DFT results

GW (G0W0 from r2SCAN) predicts that delafossite GaCuO₂ (space group No. 166) has a quasi-particle pole strength at the valence band top of 0.69 and a quasiparticle weight at the conduction band minimum of 0.76.
DFT-r2SCAN predicts that CaLuHf2N4 (space group P2/m) has a G of 164 GPa and a modulus of elasticity in tension of 391 GPa.
DFT-r2SCAN gives CaPdH2 (space group R-3m) (remark: without LO-TO splitting) a highest phonon wavenumber at q = 0 (without LO–TO splitting) of 1887 cm^-1.
DFT-r2SCAN gives AgCu₆Pd (space group No. 123) an unscreened Drude ħω_p of 6.54 eV, a Q_LSP (−ε′/ε″) at 633 nm of 1.1, a solar absorptance of an opaque sample of 25 %, a visible light transmission (VLT) through a 10 nm film of 35 %, a width of the photon-energy range with hyperbolic dispersion of 0.00 eV and a mean ε2 over 800–2500 nm (interband only, no Drude term) of 41.
r2SCAN+SOC predicts that RuAcLiH₆ (space group No. 187) has a valence-band spin-splitting energy of 300 meV, a coefficient α of the SOC-induced valence-band spin splitting of 0.96 eV Å and a CB spin splitting of 110 meV.
In the lab, MnI2 (P-3m1) shows a band gap of 4.4 eV (film, 1 layer, scanning tunnelling microscopy and spectroscopy). DFT-HSE06 gives MnI2 (space group P-3m1) a theoretical E_g of 3.74 eV.
DFT-r2SCAN predicts that AuMg₅ (space group No. 63) has an unscreened Drude ħω_p of 6.13 eV, a smallest principal Drude plasma energy ħω_p of 5.36 eV, a ħω of the lowest plasmon of 10.52 eV, a Q_LSP (−ε′/ε″) at 633 nm of 2.0, a solar absorptance of an opaque sample of 15 % and a visible light transmission (VLT) through a 10 nm film of 25 %.
DFT-r2SCAN gives AlGaCuMn (space group No. 47) a resistivity × MFP, worst axis of 11.7 ×10⁻¹⁶ Ω m² and a spin polarisation of the current of 43 %.
OFR2 gives AlTa₃B₈ (space group No. 191) a theoretical E_g of 0.00 eV.
DFT-r2SCAN gives ZnMnZrS4 (space group Imma) a volume of 20.4 Å³/atom.
DFT-r2SCAN gives Zn₂ScLa (space group No. 123) an in-plane ρλ product of 10.03 10⁻¹⁶ Ω m² and a ρλ along the c-axis of 22.85 10⁻¹⁶ Ω m².
r2SCAN with HSE06 band edges predicts that Al-site Mg in VAlO₄ (space group No. 12) has a number of unpaired electrons in the +1 charge state of 0.00, a number of unpaired electrons in the 0 charge state of 1 and a number of unpaired electrons in the -1 charge state of 0.00.
DFT-r2SCAN predicts that Ga₄Ag₂Sr₃ (space group No. 12) has an Ag 4d PDOS per atom integrated over occupied states of 9.8, an Ag 4d-band center vs. E_F (occupied states) of -5.02 eV, a Ga 4s PDOS per atom integrated over occupied states of 1.4, a Ga 4s-band center vs. E_F (occupied states) of -6.12 eV, a Ga 4p PDOS per atom integrated over occupied states of 2.7 and a Ga 4p-band center vs. E_F (occupied states) of -1.87 eV.
r2SCAN+U predicts that NpPtCoO₆ (space group No. 163) has a depth of the opposite-spin VBM below the overall VBM of 0.32 eV and an energy of the other spin channel's band edge above the conduction band minimum of 0.10 eV.
Measurements on Hg2Pt (P4/mmm) find a volume of 21.33 Å³/atom (diffraction). r2SCANh predicts that Hg₂Pt (space group No. 123) has a volume of 22.1 Å³/atom.
DFT-r2SCAN gives the 119Sn Mössbauer spectrum of SnRuCoTi (space group No. 216) a Sn IS vs. CaSnO₃ or SnO₂ of 1.18 mm/s, a QS(Sn) of -0.01 mm/s, a V_zz(Sn) of 0.08 ×10²¹ V/m² and a quadrupole asymmetry parameter for tin of 0.00.
DFT-r2SCAN predicts that Ir₄Rh (space group No. 87) has a volume of 14.1 Å³/atom.
r2SCAN+rVV10 predicts that the (100) surface of SnRb₂Te₅ (space group No. 140) (outermost layer 2 Te, subsurface Rb₂SnTe, from the bulk band edges) has a VBM depth below vacuum of 5.00 eV.
DFT-r2SCAN gives BaCuPO₄F (space group No. 19) (temp. 600 K) a median mean free path of heat-carrying phonons of 10 nm, a median group velocity of heat-carrying phonons of 2.5 km s⁻¹ and a median heat-carrier lifetime of 3.8 ps.
PET-OMAD-S (machine-learned potential) predicts that a neutral As-on-Ge antisite (site 3 of 3) in La2Pd4Ge3As (space group P4mm) (30-atom cell, from the pure elements) has an energy of formation of -0.08 eV.
Experiment gives MnRbCl3 (hexagonal, P63/mmc) a refractive index of 1.7005 (at 643.3 nm, along c). DFT-HSE06 predicts that MnRbCl₃ (space group No. 221) has an ion-clamped dielectric constant of 2.98, a refr. index of 1.73, an optical anisotropy Δn of 0.000, an optical reflectivity at photon energies below E_g of 0.071 and an electronic contribution to the polarizability of 12.4 Å³ per formula unit.
DFT-r2SCAN predicts that NiAs-type BiPt has a superconducting pairing gap of 0.11 meV, a London penetration length of 34 nm, a coherence length of 1200 nm, a Sommerfeld constant γ including the electron-phonon factor (1 + λ) of 3.1 mJ/(K² mol of formula units), a sum of the spin-up and spin-down DOS at the Fermi energy of 0.44 per eV per atom and an unscreened plasma energy ħω_pl of 7.2 eV.
DFT-PBEsol predicts that Sn₂Ge₂S₃Se (space group No. 8) ((001)-plane biaxial strain: +2%, cell clamped out of plane) (remark: doubtful) has a longest Ge bond length in the first coordination shell of 3.182 Å.
DFT-r2SCAN gives Al₅N₄P (space group No. 119) an average DOS within approximately ±0.2 eV of the Fermi level of 0.045 states/eV per atom.